Calculated properties

a hybrid's calculation of manganese's light (HSE06 ΔSCF on r²SCAN+U's structure, scaled to measurement) gives C2MgO6Sn (R-3) a Mn²⁺ photoluminescence (PL) energy of 1.77 eV.
a hybrid's calculation of manganese's light (HSE06 ΔSCF on r²SCAN+U's structure, scaled to measurement) gives Ca2Li3O6Sb (Fddd) a Mn²⁺ photoluminescence (PL) energy of 1.663 eV.
a hybrid's calculation of manganese's light (HSE06 ΔSCF on r²SCAN+U's structure, scaled to measurement) gives AgMgNaO4Si (Pc) a Mn²⁺ photoluminescence (PL) energy of 2.33 eV.
a hybrid's calculation of manganese's light (HSE06 ΔSCF on r²SCAN+U's structure, scaled to measurement) predicts that OS4Zn5 (I-4) has a Mn²⁺ photoluminescence (PL) energy of 2.53 eV.
a hybrid's calculation of manganese's light (HSE06 ΔSCF on r²SCAN+U's structure, scaled to measurement) gives Li10MgO16P4 (Pm) a Mn²⁺ photoluminescence (PL) energy of 2.31 eV.
a hybrid's calculation of manganese's light (HSE06 ΔSCF on r²SCAN+U's structure, scaled to measurement) gives cadmium beryllium sulfide (CdBeS2) (Pna2_1) a Mn²⁺ photoluminescence (PL) energy of 2.142 eV.
a hybrid's calculation of manganese's light (HSE06 ΔSCF on r²SCAN+U's structure, scaled to measurement) predicts that La2MgO6Si (R-3) has a Mn²⁺ photoluminescence (PL) energy of 1.53 eV.